Task: estimate the r²SCAN result for Y4RuPd2 (space group No. 166).
Answer: ε2^inter(3 eV) 7.7 and ε2^inter(5 eV) 8.1

Q: What does HSE give for KNa2Au3SbP (space group No. 160)?
A: The calculated band gap is 0.74 eV.

Task: estimate the r2SCAN+rVV10 result for CsPd2Te3 (space group No. 164).
Answer: mean Cs Bader volume 39.0 Å3, mean Pd Bader volume 20.8 Å3 and mean Te Bader volume 38.5 Å3

Task: estimate the HSE result for BaIr2O6 (space group No. 162).
Answer: calculated band gap 1.38 eV

Task: estimate the r2SCAN+rVV10 result for LaAgSeS (space group No. 166).
Answer: electron band mass 0.59 m0

Task: estimate the r2SCAN+U result for Ca2MnWO6 (space group No. 146).
Answer: largest local spin moment inside an integration sphere 4.13 Bohr magnetons
Experiment gives Ca2MnWO6 (P21/c) an ordered moment of 4.91 μB (for Mn, 1.9 K, neutron powder diffraction).

Q: What does r²SCAN give for MnCoP2 (space group No. 31)?
A: The EFG Vzz (Mn) is -3.79 ×10²¹ V/m², the EFG asymmetry (Mn) is 0.30, the magnitude of the Mn quadrupole coupling constant is 30.3 MHz, the highest-frequency Mn NQR line is 8.92 MHz, the EFG Vzz (Co) is -0.71 ×10²¹ V/m² and the EFG asymmetry (Co) is 0.26.

Task: estimate the HSE06 + SOC result for electrons in Rb2CrO4 (space group Pnma) (remark: The electrons are so heavy that they may hop rather than move in bands, which the calculation assumes).
Answer: largest ratio of power factor to scattering time at 300 K 7.3 ×10¹⁰ W/(m K² s), largest ratio of power factor to scattering time at 600 K 7.0 ×10¹⁰ W/(m K² s) and largest ratio of power factor to scattering time at 900 K 5.9 ×10¹⁰ W/(m K² s)

Q: What does r²SCAN give for La2Pt4AuGe3 (space group No. 115)?
A: The λ at the reflectance dip is 600 nm and the R_min at the reflectivity dip is 43 %.

Task: estimate the r2SCAN+rVV10 result for InSbS4 (space group No. 10).
Answer: calculated direct band gap with SOC 0.96 eV

Task: estimate the r²SCAN result for gallium dissolved at low concentration in Fe2Si (space group No. 164) (remark: it replaces Fe).
Answer: heat of solution ΔH_sol at the solubility limit 0.62 eV and volume change 0.2 Å³ per solute atom

Q: What does r²SCAN give for TlAlSiO4 (space group Pnma)?
A: The EFG Vzz (Tl) is -4.36 ×10²¹ V/m², the EFG asymmetry (Tl) is 0.27, the EFG Vzz (Al) is 0.59 ×10²¹ V/m², the EFG asymmetry (Al) is 0.25, the magnitude of the Al quadrupole coupling constant is 2.11 MHz and the highest-frequency Al NQR line is 0.625 MHz.

Task: estimate the PET-OMat-S (machine-learned potential) result for phosphorus replacing sulfur (P_S) (site 3 of 5) in Zr2Sn3S5Se5 (space group No. 156) (1 in 15) (remark: doubtful: it includes the strain energy of another functional's geometry).
Answer: energy of substitution 2.44 eV

Task: estimate the r²SCAN result for CmMnPO (space group No. 129).
Answer: EFG Vzz (Mn) 2.97 ×10²¹ V/m², EFG asymmetry (Mn) 0.13, magnitude of the Mn quadrupole coupling constant 23.7 MHz, highest-frequency Mn NQR line 7.08 MHz, EFG Vzz (P) -1.87 ×10²¹ V/m² and EFG asymmetry (P) 0.11

Task: estimate the r²SCAN result for NaLiIrF6 (space group No. 163).
Answer: formation energy relative to the convex hull 11 meV/atom, energy of cohesion 4.04 eV per atom, crystallographic density Dx 4.91 g/cc, formation energy per atom including spin-orbit coupling -2.394 eV per atom and cohesive energy Ec including the spin-orbit interaction 3.98 eV per atom

Task: estimate the r2SCAN+rVV10 result for C20H28Na2O26Zn (space group No. 12).
Answer: calculated band gap 2.86 eV

Task: estimate the r²SCAN result for HfZrPd2Cu2Al2 (space group No. 115).
Answer: Hf 5d partial density of states at the Fermi level per eV per Hf atom 0.66, Zr 4d partial density of states at the Fermi level per eV per Zr atom 0.76, Pd 4d partial density of states at the Fermi level per eV per Pd atom 0.17, Cu 3d partial density of states at the Fermi level per eV per Cu atom 0.14 and Al 3p partial density of states at the Fermi level per eV per Al atom 0.27

Q: What does r²SCAN give for MnAl6 (space group No. 63)?
A: The pressure derivative of the highest mode frequency is 6.0 cm-1/GPa, the mode Grüneisen parameter of the highest-frequency phonon is 1.21 and the volumetric elastic modulus is 91 GPa.

Q: What does r2SCAN and r2SCAN+rVV10 give for Rb2Se3 (space group No. 36)?
A: The highest LO frequency of the IR-active modes is 252 cm⁻¹.

Task: estimate the r²SCAN result for Y5Mg4Pd (space group P4/mmm).
Answer: saturation magnetisation μ_0M_s 0.033 T and electron spin polarisation at εF 7 %

Q: What does r²SCAN give for La2MgSnO6 (space group No. 148)?
A: The average Bader charge of La is 2.14 e, the average Bader charge of Mg is 1.76 e, the average Bader charge of Sn is 2.53 e and the average Bader charge of O is -1.43 e.

Task: estimate the r²SCAN result for BaNi6B4 (space group P-3m1).
Answer: density of states at the Fermi energy 0.51 per eV per atom

Task: estimate the HSE12s result for MnCo2Bi (space group No. 71).
Answer: magnetic moment per atom 2.13 Bohr magnetons per atom

Task: estimate the vdW-DF-cx result for RbBrF2 (space group R-3m) (on the lattice of CsBrF2).
Answer: electron band mass 1.34 m0